compound; symmetry; case; theory; remark; result; lab value
Zn2MnWO6; R3; -; r²SCAN+U; -; "NN W–O separation 1.85 Å; NN Zn–O separation 1.91 Å; NN Mn–O separation 2.11 Å"; -
LaTaO4; I41/a; -; DFT (PBEsol); doubtful; directionally averaged hole effective mass (harmonic mean) 2.225 m0; -
Sb4O5Cl2; P21/c; -; DD-r²SCANH with spin-orbit coupling; -; computed VBM–CBM gap 4.10 eV; band gap 3.4 eV (powder, UV-vis absorption edge)
amorphous Zn0.71In0.29O1.15; -; -; r²SCAN with HSE06's shift; a learned potential made the glass; refractive index at 633 nm 2.185; -
V2MoCr2 intermetallic; R-3m, no. 166; -; r2SCAN meta-GGA; -; "V-3d N(E_F) per eV per V atom 0.61; Mo-4d N(E_F) per eV per Mo atom 0.27; Cr-3d N(E_F) per eV per Cr atom 0.41"; -
film of hexagonal MoTe2(0001) on monoclinic Sc2Si2O7(010); -; -; r²SCAN+rVV10 with HSE06 band edges; -; "valence band step from the substrate to the film 2.05 eV; conduction band step from the substrate to the film -3.12 eV"; -
strontium thallium hydride Sr9Tl4H; I4/m, no. 87; -; r2SCAN meta-GGA; -; "energy width ΔE of the hyperbolic window 0.00 eV; average imaginary part of the interband relative permittivity (800–2500 nm) 22"; -
La2Co5B4; Fmmm; -; r2SCAN meta-GGA; -; volumetric mass density 7.73 g/cm^3; -
C10H4I2; P21/c; -; r²SCAN+rVV10; -; enthalpy of formation 0.41 eV per atom; -
BiSI; P21/m, no. 11; -; DD-RSH-CAM; -; computed VBM–CBM gap 2.42 eV; BiSI (Pnma): band gap 1.59 eV
TiPt2S2Se4; P3m1, no. 156; at p = 1 GPa; r²SCAN+D3(BJ); -; lowest ω_opt(Γ) (< 0 if imaginary) 26.71 cm⁻¹; -
yttrium hafnium nitride Y2Hf2N3; C2/m, no. 12; (010) facet, 8.4 Å thick layer; r2SCAN meta-GGA; -; average DOS within approximately ±0.2 eV of the Fermi level 0.451 states/eV per atom; -
Mn2Fe intermetallic; I4/mmm, no. 139; -; r2SCAN meta-GGA; -; "plasma frequency 3.43 eV; √⟨v_F²⟩ 2.47 ×10⁵ m/s; ρλ 11.9 ×10⁻¹⁶ Ω m²; lowest free-carrier plasma energy 3.32 eV; maximum plasma frequency 3.65 eV; product of bulk resistivity and mean free path (ρ_0λ) along the optimal axis 9.69 ×10⁻¹⁶ Ω m²"; -
calcium copper cobalt oxide CaCu3Co4O12; Im-3, no. 204; -; r2SCAN meta-GGA; -; "G-modulus 112 GPa; E-modulus 289 GPa"; -
strontium scandium oxide Sr3Sc4O9; R3, no. 146; -; r²SCAN shifted to the HSE06 gap; -; "refractive index extrapolated to infinite wavelength 1.94; optical dielectric constant 3.78; refractive index at 589 nm 1.98; long-wavelength Δn 0.042; optical anisotropy Δn (589 nm) 0.047; Abbe number 36"; -
UHBrCl; R3m, no. 160; -; HSE06 hybrid DFT; -; computed monolayer band gap 2.46 eV; -